First-principles data

La3Au2In [P4/mmm] was studied in r²SCAN, where its Re εr at 633 nm wavelength equals -6.8 and its Im(ε) at 633 nm equals 20.
Mg4In2Ga3 [C2/m] was studied in r²SCAN, where its main component Vzz of the EFG tensor at In equals -7.25 ×10²¹ V/m², its (Vxx − Vyy)/Vzz at the In site equals 0.70, its modulus of the indium nuclear quadrupole coupling e²Qq/h equals 135 MHz and its highest In NQR frequency equals 21.6 MHz.
Within r2SCAN+rVV10, a substitutional Hg impurity at the Zn site in SrPtZn [P-6m2] (1 of 8 replaced) is found to have a ΔE_sub of 0.28 eV.
A vacancy on the Zn sublattice in SrZn2(AsO4)2 [P21/c] (Wyckoff position 4e at (0.43, 0.07, 0.72)) was studied in HSE (remark: further charges may be stable), where its (2+/0) CTL above the VBM equals 1.18 eV, its (2+/0) CTL below the CBM equals 3.89 eV, its (0/2-) CTL above the VBM equals 2.06 eV and its (0/2-) CTL below the CBM equals 3.02 eV.
Within EAM (force field), Ni7Cu2 [P-31m] is found to have a bulk modulus B0 of 178 GPa.
Within r²SCAN, Mg8PdCu2 [Immm] is found to have a reflectance at 450 nm of 74 %, a reflectance at 550 nm of 74 %, a reflectance at 633 nm of 63 % and a reflectance at 650 nm of 62 %.
Within LAK, AlZr [P4/nmm] is found to have a formation energy from the elements of -0.23 eV atom⁻¹. When AlZr (Cmcm) is measured, the formation enthalpy is -85 kJ/mol.
Within r²SCAN, YZrRhIr [P4mm] is found to have a L* of 73, a CIELAB a* of 2, a yellowness (b*) of 7 and a chroma in the CIE L*a*b* colour space of 7.
Within r2SCANh, NiThS2 [P21/c] is found to have a calculated bandgap energy of 1.10 eV.
The (010) surface of Mg3ZnGa3 [C2/m] was studied in GGA-PBEsol, where its surface formation energy equals 0.88 J/m2.
Cs2MgMnCl6 [Fm-3m] was studied in r2SCAN+U+rVV10, where its formation energy from the elements equals -2.12 eV atom⁻¹.
Within GGA-PBE, YAB (YAl3(BO3)4) is found to have an elastic stiffness coefficient c33 of 249 GPa, an elastic stiffness coefficient c44 of 66.5 GPa and an elastic stiffness coefficient c66 of 95.2 GPa. In experiments on it, the C33 is 270.9 GPa (295 K, ultrasonic pulse-echo) and the C44 is 74.9 GPa (295 K, ultrasonic pulse-echo).